DFT results

HSE06 run on KLiY2Cl8 in P2/m, No. 10 finished: calculated smallest direct gap = 5.53 eV, calculated band gap including spin-orbit coupling = 5.52 eV
mBJ run on C in C2/m, -1% uniaxial strain along [100] finished: effective mass of electrons = 0.45 mₑ [experimental value: unstrained C (diamond, Fd-3m): electron mass 0.386 m_e (single crystal, conductivity, time-resolved cyclotron resonance)]
r²SCAN run on PdPt3Cu2 in P-3m1, No. 164 finished: average Pd Bader charge = 0.09 e, average Pt Bader charge = -0.26 e, average Cu Bader charge = 0.35 e
r2SCAN+rVV10 run on a-La0.57Hf0.43O1.715 (remark: a learned potential made the glass) finished: k_min(300 K) in the Cahill-Pohl model = 0.76 W/m·K, high-temperature k_min from the Cahill model = 0.82 W/m·K, longitudinal speed of sound = 4.47 km/s, shear sound velocity = 2.23 km/s
HISS run on Hf2Zr2S7Te in Pm, Se substituting for S (site 3 of 7), 1 in 14 finished: density of states N(E) averaged over approximately E_F ± 0.4 eV = 0.038 states/eV per atom
r²SCAN run on Pd7Ga3 in C2/m, No. 12 finished: relative change in cell parameter a (%) for a relative volume change of 1% = 0.32, Δb/b (%) per 1% ΔV/V = 0.26, percentage change in lattice constant c for a volume change of 1% = 0.42
r²SCAN run on GaTaO4 in Pnc2, No. 30 finished: wavenumber of the most intense infrared band = 268 cm-1, integrated molar absorption coefficient of the strongest IR band = 984 km/mol, infrared intensity sum = 6955 km/mol, highest infrared-active longitudinal optical mode frequency = 827 cm-1
r²SCAN run on arsenopyrite-type FeAsTe, temp. 300 K finished: wavenumber below which modes carry 50% of the heat in a polycrystal with 100 nm grains = 91 cm-1, wavenumber below which modes carry 90% of the heat in a polycrystal with 100 nm grains = 178 cm-1
PBEsol run on Ag2As in P4/nmm, No. 129 finished: E_form = 0.13 eV atom⁻¹
r2SCAN+rVV10 run on AgCuZnSiTe4 in I-4, No. 82, temp. 300 K finished: lattice contribution to the thermal conductivity = 2.8 W/m·K, monoisotopic lattice thermal conductivity = 2.8 W/m·K, lattice thermal conductivity including grain-boundary scattering (100 nm grains) = 1.6 W/m·K, lattice thermal diffusivity α_L = 2.0 mm²/s, ρc_v = 1.42 MJ/(m³ K), heat-capacity-weighted anharmonic phonon linewidth as a percentage of frequency = 2.0
r²SCAN run on LaScO2Te in Cmcm, No. 63 (remark: elastically unstable) finished: crystallographic density D_x = 5.78 g/cc
r2SCAN+U run on Ba2Fe3O8 in P-1, No. 2 finished: ⟨V_Bader⟩(Ba) = 23.8 Å^3, ⟨V_Bader⟩(Fe) = 7.6 Å^3, ⟨V_Bader⟩(O) = 14.0 Å^3
SCAN+rVV10 run on La2OTeS in Ima2, No. 46 finished: hole effective mass m_h* harmonically averaged over directions = 0.544 mₑ, alloy formation enthalpy from the Ibam parent compounds La2OS2 and La2OTe2 = 61.44 meV/atom
SOGGA run on SrGaSiH in P3m1, No. 156, biaxial ε_∥ = -1.2%, (10-10) plane finished: mean atomic volume = 17.5 Å^3/atom [experimental value: unstrained SrGaSiH (P3m1): volume 19.00 Å³/atom (diffraction)]
r²SCAN run on HgCd3Se4 in P-43m finished: lowest zone-centre optic mode frequency (negative when imaginary) = 26.38 cm-1
r²SCAN run on Fe5GeB2 in I4/mcm, No. 140 finished: orbital-resolved DOS at E_F for Fe 3d (eV⁻¹ per Fe atom) = 0.61, orbital-resolved DOS at E_F for Ge 4s (eV⁻¹ per Ge atom) = 0.028, orbital-resolved DOS at E_F for Ge 4p (eV⁻¹ per Ge atom) = 0.15, orbital-resolved DOS at E_F for B 2p (eV⁻¹ per B atom) = 0.16
r²SCAN run on Cs7Cu6F19 in P21/c, No. 14 finished: mean atomic volume = 17.7 Å^3/atom [experimental value: volume 17.63 Å³/atom (diffraction)]
r²SCAN run on GaAl2C in P-3m1, No. 164 finished: mean atomic volume = 15.4 Å^3/atom
PBEsol run on YbNiIn5 in P4/mmm finished: mean atomic volume = 21.6 Å^3/atom
r2SCAN+rVV10 shifted to the HSE06 gap run on Ba(OH)Br·2H2O in P4/nmm, No. 129 finished: n_⊥c (λ = 589 nm) = 1.73, refractive index n in the crystallographic c direction at λ = 589 nm = 1.70
r²SCAN run on alpha-Mg4B2S6O25 finished: slope of E_g versus pressure = 57.2 meV/GPa, calculated band-gap deformation potential dE_g/d ln V = -3.54 eV, calculated a_V (lowest direct gap) = -3.54 eV, modulus of hydrostatic compression = 61.9 GPa
r²SCAN run on CuZnHgBO4 in I-4 finished: density of states N(E) averaged over approximately E_F ± 0.2 eV = 0.358 states/eV per atom, spin polarization ratio near the Fermi energy = -84.98 %, maximum local spin moment = 0.117 μB
r²SCAN run on Bi3AsTe6 in R3m, No. 160 finished: electron DOS mass = 0.38 mₑ, valence-band DOS effective mass = 0.10 mₑ, r2SCAN-calculated average m_h* = 0.10 mₑ, smallest vertical gap to the next band up among states near the conduction band edge = 0.14 eV, effective electron mass m_n* in the direction of lowest mass = 0.24 mₑ, electron effective mass in the heaviest direction = 0.68 mₑ
r²SCAN run on MnNi2Pt in I-4m2 finished: E_form = -0.30 eV atom⁻¹
r²SCAN run on CrFe2Ni2 in P-1, No. 2 finished: magnetisation μ_0M = 0.73 T, spin polarization P at the Fermi energy = -37 %
r2SCAN with HSE06 band edges run on Lu4Hf3O12 in P-1, No. 2, interstitial Hf (Hf_{i}), growth conditions giving the lowest defect formation energy finished: energy of formation for net charge +4 with the electron chemical potential at the VBM = -12.15 eV, energy of formation for net charge +3 with the electron chemical potential at the VBM = -8.22 eV, energy of formation for net charge +2 with the electron chemical potential at the VBM = -4.22 eV, energy of formation for net charge +1 with the electron chemical potential at the VBM = 0.58 eV, energy of formation for net charge 0 with the electron chemical potential at the VBM = 5.66 eV
r²SCAN run on NdRe2 in P63/mmc finished: shear modulus = 21.9 GPa, Young's modulus = 63.3 GPa, ν = 0.45, crystallographic density D_x = 14.7 g/cc, modulus of hydrostatic compression = 195 GPa, A^U = 1.6
r2SCAN+U run on NiAu2GaO4 in P-3m1, No. 164 finished: main component V_zz of the EFG tensor at Ni = -1.07 ×10²¹ V/m², magnitude of the Ni quadrupole coupling constant = 4.19 MHz, position of the highest-frequency peak in the nickel NQR spectrum = 2.12 MHz, main component V_zz of the EFG tensor at Ga = 3.66 ×10²¹ V/m², (V_xx − V_yy)/V_zz at the Ga site = 0.08
r2SCAN+rVV10 run on BaMnSiSe4 in P21/m finished: per-atom electron population of the occupied Ba(5p) states = 6.0, occupied Ba 5p band center relative to the valence band maximum = -13.29 eV, per-atom electron population of the occupied Mn(3d) states = 5.3, occupied Mn 3d band center relative to the valence band maximum = -3.07 eV, per-atom electron population of the occupied Si(3p) states = 2.3, per-atom electron population of the occupied Se(4p) states = 4.9
HSE06 run on defect chalcopyrite MnGa2Se4, parallel magnetic moments finished: calculated band-gap energy = 2.33 eV [experimental value: MnGa2Se4 (I-4): optical gap 2.5 eV (at 298 K, from a Tauc plot of absorption, on a single crystal)]
r2SCAN+U run on Mn2NbV3O12 in C2/m finished: ⟨V_Bader⟩(Mn) = 10.1 Å^3, ⟨V_Bader⟩(Nb) = 9.3 Å^3, ⟨V_Bader⟩(V) = 6.7 Å^3, ⟨V_Bader⟩(O) = 13.4 Å^3
r²SCAN run on Mg3Pt2Au in P4/mmm, No. 123 finished: mean atomic volume = 16.1 Å^3/atom